Computed values

Compound; Symmetry; Method; Result; observed
Cu3 Mn1 O12 Se4; P-1; HSE06; computed least direct gap 2.07 eV; -
ottemannite Sn2S3; Pnma; SCAN; computed least direct gap 1.06 eV; -
Li2HfO3; Cmmm; HSE06; "computed least direct gap 6.21 eV; computed band gap with spin-orbit coupling 5.71 eV; density 6.29 g/cm³; energy above competing phases -22 meV/atom"; Li2HfO3 (Cc): density 6.54 g/cm³ (directly measured, not X-ray density)
Ca4N2S; Cmcm; HSE06; "computed least direct gap 2.04 eV; computed band gap with spin-orbit coupling 1.90 eV"; -
thallium neptunium plutonium selenide Tl3Np3PuSe8; R-3m; HSE06; computed least direct gap 0.63 eV; -
ThCoBi intermetallic; F-43m; r2SCAN; "computed least direct gap 1.08 eV; computed band gap with spin-orbit coupling 0.65 eV"; -
Cm2(CN2)NCl; Cmmm; HSE06; "computed least direct gap 2.64 eV; computed band gap with spin-orbit coupling 2.48 eV"; -
K2Ca3Si3O10; P-1; r2SCAN; computed least direct gap 5.00 eV; -
Cr1 N1 O5 Ta2; Cm; HSE06; "computed least direct gap 3.21 eV; computed band gap with spin-orbit coupling 3.21 eV"; -
B1 F5 Mg1; C2/c; HSE06; computed least direct gap 9.99 eV; -
antifluorite Rb2Te; Fm-3m; HSE06; computed least direct gap 2.93 eV; -
beta-V2O5; P21/m; HSE06; computed least direct gap 3.21 eV; V2O5 (Pmmn): smallest direct gap 2.3 eV (powder, diffuse reflectance)
As2 Ca1 Mg2 O8; R-3; r2SCAN; computed least direct gap 4.41 eV; -
Ag1 Hg1 I1 Te1; R3m; HSE06; "computed least direct gap 0.68 eV; computed band gap with spin-orbit coupling 0.39 eV; computed least direct gap with spin-orbit coupling 0.39 eV"; -
lithium cobalt fluoride Li2CoF4; C2/m; HSE06; computed least direct gap 4.93 eV; -
AgVP2O7; P21/c; r2SCAN+U; computed least direct gap 1.63 eV; -